Calculations on CaLaNi2Pt6B2 in Cmmm with DFT (r2SCAN) yield a states at the Fermi level per eV per atom of its element (Ca 3d) of 0.11, a states at the Fermi level per eV per atom of its element (La 5d) of 0.35, a states at the Fermi level per eV per atom of its element (La 4f) of 0.049, a states at the Fermi level per eV per atom of its element (Ni 3d) of 1.02, a states at the Fermi level per eV per atom of its element (Pt 5d) of 0.23 and a states at the Fermi level per eV per atom of its element (B 2p) of 0.24.
Calculations on Bi4O7 (bismuth oxide) in P-1 with DFT (r2SCAN) yield an electron effective mass of 1.20 m_e.
Calculations on N on O's site in BiMgVO5 in P21/c (site 4e at 0.3 0.57 0.83) with r2SCAN with HSE06 band edges yield a unpaired electrons (charge +2) of 1, a unpaired electrons (charge 0) of 1 and a unpaired electrons (charge -1) of 0.00.
With hybrid DFT (HSE06), we obtain for a disordered solid solution of CdSe0.629S0.371 in F-43m a computed band gap of 1.71 eV.
With a dielectric-dependent hybrid + SOC, we obtain for the β-Al1.25In0.5Ga0.25O3–β-Al1.5In0.25Ga0.25O3 heterointerface (substrate: β-Ga2O3(001)) (remark: this method failed a lab check: barrier for holes) a hole barrier from the first layer into the second of 0.146 eV.
Calculations on KMnBr3 (potassium manganese bromide) in Pnma with r2SCAN+U+rVV10 and PBEsol+U yield a static dielectric constant of 7.8.
Calculations on an oxygen vacancy (V_O) in CaAlO(BO3) in Ccc2 (Wyckoff position 8d at (0.15, 0.37, 0.73), chemical potential limit that minimizes the defect formation energy) with r2SCAN with HSE06 band edges (remark: further charges may be stable; From another starting structure this defect rearranged the whole cell, so a lower form exists, its energies are upper limits, and its levels may be wrong) yield a formation energy with Fermi level at valence band top (charge +2) of -5.27 eV, a formation energy with Fermi level at valence band top (charge +1) of -1.50 eV and a formation energy with Fermi level at valence band top (charge 0) of 1.86 eV.
With DFT (PBEsol), we obtain for Ca3MgPNI2 in Pm a volume of 24.2 Å³/atom.
Calculations on La3N2S in P-3m1 with DFT (r2SCAN) yield a permittivity at 633 nm (ε1) of 3.1 and a permittivity at 633 nm (ε2) of 0.65.
With DFT (r2SCAN), we obtain for Cu3Nb(PO4)4 in Pm a spin polarisation at Fermi level of 100 %.
With DFT (PBEsol), we obtain for CrNi3S4 (chromium nickel sulfide) in P-43m a volume of 16.8 Å³/atom.
With hybrid DFT (HSE06), we obtain for BaCaSe2 (barium calcium selenide) in R-3m an electronic permittivity of 4.94, a refractive index of 2.22, a birefringence of 0.019, a reflectance below the gap of 0.144 and an electronic polarisability of 16.6 Å³ per formula unit.
Calculations on interstitial calcium diffusion in CdTe (cadmium telluride) (q = +2) with hybrid DFT (HSE06) (remark: this method missed its lab check) yield a migration barrier (in all three dimensions) of 1.09 eV.
With DFT (r2SCAN), we obtain for RbK2GdNb2O8 in P-3m1 a field gradient Vzz (Rb) of -4.21 ×10²¹ V/m², a field gradient's asymmetry (Rb) of 0.00, a quadrupole coupling size (Rb) of 13.6 MHz, a highest NQR line (Rb) of 6.79 MHz, a field gradient Vzz (K) of -1.73 ×10²¹ V/m² and a field gradient's asymmetry (K) of 0.00.
With r2SCAN+U, we obtain for CaV2O4 (calcium vanadium oxide) in C2221 a largest atomic moment of 1.47 μB, a magnetisation of 0.00 T and a lead of parallel spins over the best other order of -67 meV per magnetic atom. When CaV2O4 (low-temperature monoclinic distorted CaFe2O4 type, P21/c) is measured, the ordered moment is 1.3 μB (single crystal, for V, 4.2 K, zero-field 51V NMR).
With vdW-DF2, we obtain for In4GaAs5 (indium gallium arsenide) in Imm2 a lowest optical phonon at the zone centre (negative if imaginary) of 42.22 cm⁻¹.